- full-Heusler LuPd₂Sn: DFT-PBEsol softest optical mode frequency at q = 0 (negative if unstable) 78.48 cm-1, mean linear thermal expansivity at room temperature 15.95 10⁻⁶/K, Grüneisen γ(300 K) 2.814, heat capacity at room temperature under constant pressure 102.84 J/(mol K), S(298.15 K) 183.88 J/(mol K)
- ZrAg₂Cd intermetallic [Fm3̄m, no. 225]: DFT-PBEsol softest optical mode frequency at q = 0 (negative if unstable) 112.2 cm-1, mean linear thermal expansivity at room temperature 12.96 10⁻⁶/K, Grüneisen γ(300 K) 2.105, heat capacity at room temperature under constant pressure 100.32 J/(mol K), S(298.15 K) 167.80 J/(mol K)
- beta-tin Si [I41/amd]: PET-OMAD-S (machine-learned potential) softest optical mode frequency at q = 0 (negative if unstable) 139.4 cm-1, mean linear thermal expansivity at room temperature 11.67 10⁻⁶/K, CTE perpendicular to c at room temperature 3.920 10⁻⁶/K, linear expansion coefficient α_∥c at room temperature 27.16 10⁻⁶/K, Grüneisen γ(300 K) 1.581, heat capacity at room temperature under constant pressure 22.63 J/(mol K); vs observed: Si (Fd-3m): linear thermal expansion coefficient = 2.6 10⁻⁶/K (300 K), linear thermal expansion coefficient = 2.6 10⁻⁶/K (substrate), Grüneisen parameter = 0.46 (thermal Grüneisen parameter), heat capacity = 19.7 J/(mol K) (298 K); Si (diamond structure, Fd-3m): linear thermal expansion coefficient = 2.6 10⁻⁶/K (298 K)
- SrCaPb2Te4 [P4/mmm]: r2SCAN, quasi-harmonic to first order, at constant pressure heat capacity at constant pressure at room temperature (r2SCAN) 204.8 J/(mol K)
- YThSbTe [P4/mmm, no. 123]: r2SCAN, harmonic, at constant volume isochoric heat capacity at 298 K from r2SCAN harmonic lattice dynamics 97.2 J/(mol K)
- sodium nitride (NaN₃) [I4/mcm, no. 140], element: Na: PBEsol, harmonic top-to-bottom frequency ratio of the lowest-lying gap in the PBEsol phonon spectrum (1 when there is no gap) 2.3, PBEsol zero-point energy 92.5 meV atom⁻¹, phonon entropy at 298 K calculated with the PBEsol functional 100.0 J/(mol K), average Na vibrational frequency (PBEsol) 133 cm-1, PBEsol ⟨F⟩ of Na 27 N/m; vs observed: NaN3 (R-3m): standard entropy = 96.86 J/(mol K) (298 K)
- Na3CrF6 [P21/c], element: Cr: PET-OMat, harmonic (on a structure that the potential relaxed and DFT didn't) ω_upper/ω_lower of the lowest phonon gap (MLIP, 1 if none) 1.22, zero-point vibrational energy (ZPVE) from a machine-learning interatomic potential 45.9 meV atom⁻¹, MLIP vibrational entropy S_vib at 298 K 269 J/(mol K), MLIP harmonic C_V(298 K) 217 J/(mol K), chromium phonon band centre from a machine-learned interatomic potential 330 cm-1
- NbMo₃ intermetallic [Cmmm, no. 65]: PET-OMAD-S (machine-learned potential) softest optical mode frequency at q = 0 (negative if unstable) 107.6 cm-1, mean linear thermal expansivity at room temperature 5.300 10⁻⁶/K, Grüneisen γ(300 K) 1.500, heat capacity at room temperature under constant pressure 93.80 J/(mol K), S(298.15 K) 117.52 J/(mol K)